Mn2GeO4 (Pbam, 14 atoms per cell, X-ray diffraction) | experimental | conventional cell volume 143.8 Å³, or 10.27 Å³ per atom